Simulation summary

α-VSr2O4, biaxial ε∥ = +1.6%, (100) plane / PBEsol+DMFT / Sommerfeld constant: 32.998 mJ/(mol K²)
NbWS2Se2 (P-6m2, #187) / PBEsol+DMFT / Sommerfeld constant: 8.238 mJ/(mol K²)
delafossite PdCoO2 / PBEsol+DMFT / Sommerfeld constant: 1.396 mJ/(mol K²); vs experiment: Sommerfeld coefficient = 1.28 mJ/(mol K²)
InRh2Hf2(1 0 0) surface (P4/mbm, #127), slab thickness = 7.5 Å / PBEsol+DMFT / Sommerfeld constant: 14.460 mJ/(mol K²)
Co6BaAs4(1 0 1) surface (I4/mmm, #139), slab thickness = 7.4 Å / PBEsol+DMFT / Sommerfeld constant: 94.16 mJ/(mol K²)
CoTa2 (I4/mcm, #140) / PBEsol+DMFT / Sommerfeld constant: 5.943 mJ/(mol K²)
CoLaSi3 (I4mm, #107) / PBEsol+DMFT / Sommerfeld constant: 4.925 mJ/(mol K²)
AlNi6Co5 (Immm, #71) / PBEsol+DMFT / Sommerfeld constant: 205.2 mJ/(mol K²)
NiCo6Fe2Sc3 (R-3m, #166) / PBEsol+DMFT / Sommerfeld constant: 95.65 mJ/(mol K²)
GaZnRh2 (P4/mmm, #123) / PBEsol+DMFT / Sommerfeld constant: 3.040 mJ/(mol K²)
Ni2Pt5PdCo4 (P1, #1) / PBEsol+DMFT / Sommerfeld constant: 261.2 mJ/(mol K²)
NiSc (Pm-3m, #221) / PBEsol+DMFT / Sommerfeld constant: 2.942 mJ/(mol K²)